1. YRu<sub>4</sub>As<sub>12</sub> (#204): r2SCAN unscreened plasma frequency 1.61 eV, root-mean-square Fermi velocity 1.92 ×10⁵ m/s, ρλ 43.0 ×10⁻¹⁶ Ω m²
2. Na<sub>2</sub>CoGeO<sub>4</sub> (#31), evaluated at temperature T = 300 K: r²SCAN+U frequency at 50% cumulative lattice thermal conductivity for 100 nm grains 79 cm⁻¹, frequency at 90% cumulative lattice thermal conductivity for 100 nm grains 184 cm⁻¹
3. Ba2BiMgO6 (Fm-3m): r2SCAN Curie point 118 K, magnetic transition temperature (MFA) 151 K, asymptotic Curie temperature 151 K, spin-wave bandwidth 651 meV
4. ScZrNi (#62): r2SCAN principal EFG component V<sub>zz</sub> at the Sc site -1.43 ×10²¹ V/m², η<sub>Q</sub>(Sc) 0.16, size of the Sc NMR quadrupolar coupling C<sub>Q</sub> 7.62 MHz, highest nuclear quadrupole resonance frequency of scandium 1.63 MHz, principal EFG component V<sub>zz</sub> at the Zr site 4.89 ×10²¹ V/m², η<sub>Q</sub>(Zr) 0.38
5. MnNi6Al (P4/mmm): r2SCAN avg. Bader charge (Mn) 0.69 e, avg. Bader charge (Ni) -0.46 e, avg. Bader charge (Al) 2.04 e
6. Li<sub>3</sub>Pd<sub>3</sub>Zn<sub>2</sub> (#160): r2SCAN interband ε<sub>2</sub> at 3 eV 7.5, interband ε<sub>2</sub> at 5 eV 3.3
7. hexagonal copper(II) sulfide: r2SCAN volumetric mass density 4.73 g/cm³; vs measured: density 4.68 g/cm³ (hexagonal, 293 K)
8. SrSnBr4 (C2/m): r²SCAN+rVV10 average volume of strontium atoms by Bader partitioning 19.6 Å^3, average volume of tin atoms by Bader partitioning 24.0 Å^3, average volume of bromine atoms by Bader partitioning 41.3 Å^3
9. BSF (Amm2): r²SCAN+rVV10 hole effective mass along a 0.39 m0, hole effective mass along [001] 2.1 m0, m<sub>h</sub>* along b 2.2 m0
10. HgCl2 (Pnma): PBE0 (remark: it relaxed far from the starting structure) calculated lowest direct bandgap 5.19 eV; vs measured: optical gap 4.45 eV (300 K, optical absorption edge)
11. MgZr2O5 (Cmcm): r2SCAN average volume per atom 13.5 Å³ per atom
12. Ba<sub>6</sub>CuAg (#163): r2SCAN shear modulus 6 GPa, modulus of elasticity 15 GPa